{"formula": "Sc4In2O9", "sg": "No. 165", "xc": "r²SCAN", "remark": "without LO-TO splitting", "highest Γ-point phonon frequency [1/cm]": 676}
{"formula": "SbAsN6", "sg": "No. 146", "case": "+1.5% uniaxial strain along [11-20]", "xc": "r²SCAN", "remark": "without LO-TO splitting", "highest Γ-point phonon frequency [1/cm]": 895}
{"formula": "Bi2OSF2", "sg": "No. 26", "xc": "r2SCAN+rVV10", "remark": "has imaginary modes; without LO-TO splitting", "highest Γ-point phonon frequency [1/cm]": 512}
{"formula": "LaIn2Al", "sg": "No. 123", "xc": "r²SCAN", "remark": "without LO-TO splitting", "highest Γ-point phonon frequency [1/cm]": 199}
{"formula": "Lu4S3O4", "sg": "Amm2", "xc": "GGA-PBEsol", "remark": "without LO-TO splitting", "highest Γ-point phonon frequency [1/cm]": 574}
{"formula": "In5AlAs2Sb4", "sg": "No. 156", "case": "+1% biaxial strain in the (0001) plane", "xc": "MACE-MPA-0 (machine-learned potential)", "remark": "without LO-TO splitting", "highest Γ-point phonon frequency [1/cm]": 298}
{"formula": "cubic boron nitride", "case": "+3.6% uniaxial strain along [001]", "measured": "unstrained BN (zinc blende, F-43m): highest zone-centre phonon = 1055 cm⁻¹ (UV Raman)", "xc": "HISS", "remark": "without LO-TO splitting", "highest Γ-point phonon frequency [1/cm]": 1088}
{"formula": "perovskite potassium cobalt fluoride", "measured": "highest zone-centre phonon = 423 cm⁻¹ (at room temperature, by infrared reflectivity, on a single crystal)", "xc": "r2SCAN+U", "remark": "without LO-TO splitting", "highest Γ-point phonon frequency [1/cm]": 446}
{"formula": "BaYF5", "sg": "C2/c", "xc": "r²SCAN", "remark": "without LO-TO splitting", "highest Γ-point phonon frequency [1/cm]": 455}
{"formula": "SrIr2P2", "sg": "No. 154", "xc": "r²SCAN", "remark": "without LO-TO splitting", "highest Γ-point phonon frequency [1/cm]": 492}
{"formula": "ZrIr", "sg": "No. 63", "xc": "r²SCAN", "remark": "without LO-TO splitting", "highest Γ-point phonon frequency [1/cm]": 235}
{"formula": "Ir2Ni4In2C", "sg": "P4/mmm", "xc": "MACE-MPA-0 (machine-learned potential)", "remark": "without LO-TO splitting", "highest Γ-point phonon frequency [1/cm]": 600}